Computed values

Li3NbO4 (I-43m) / r²SCAN / density at 300 K 3.89 g/cm³ / static bulk modulus 104 GPa / bulk modulus at 0 K 98 GPa / bulk modulus at 300 K 94 GPa / heat capacity at constant pressure at 300 K 156.0 J/(mol K) / specific heat at 300 K 0.878 J/(g K)
MgB4 (Pnma) / r²SCAN / density at 300 K 2.49 g/cm³ / static bulk modulus 162 GPa / bulk modulus at 0 K 156 GPa / bulk modulus at 300 K 155 GPa / heat capacity at constant pressure at 300 K 69.5 J/(mol K) / specific heat at 300 K 1.03 J/(g K); vs measured: density 2.495 g/cm³ (pycnometry), heat capacity 70.333 J/(mol K) (powder, 298.15 K, low-temperature calorimetry)
CaBe2N2 (I4/mcm) / r²SCAN / density at 300 K 2.68 g/cm³ / static bulk modulus 99 GPa / bulk modulus at 0 K 96 GPa / bulk modulus at 300 K 94 GPa / heat capacity at constant pressure at 300 K 77.5 J/(mol K) / specific heat at 300 K 0.900 J/(g K)
BaSF (C2/m) / r²SCAN / density at 300 K 4.49 g/cm³ / static bulk modulus 47 GPa / bulk modulus at 0 K 46 GPa / bulk modulus at 300 K 43 GPa / heat capacity at constant pressure at 300 K 71.4 J/(mol K) / specific heat at 300 K 0.379 J/(g K)
infinite-layer CaCuO2 / r²SCAN / density at 300 K 4.76 g/cm³ / static bulk modulus 127 GPa / bulk modulus at 0 K 123 GPa / bulk modulus at 300 K 119 GPa / heat capacity at constant pressure at 300 K 85.6 J/(mol K) / specific heat at 300 K 0.630 J/(g K); vs measured: bulk modulus 96 GPa
Sc3SnO (P4/mbm) / r²SCAN / density at 300 K 5.01 g/cm³ / static bulk modulus 99 GPa / bulk modulus at 0 K 97 GPa / bulk modulus at 300 K 95 GPa / heat capacity at constant pressure at 300 K 117.0 J/(mol K) / specific heat at 300 K 0.434 J/(g K)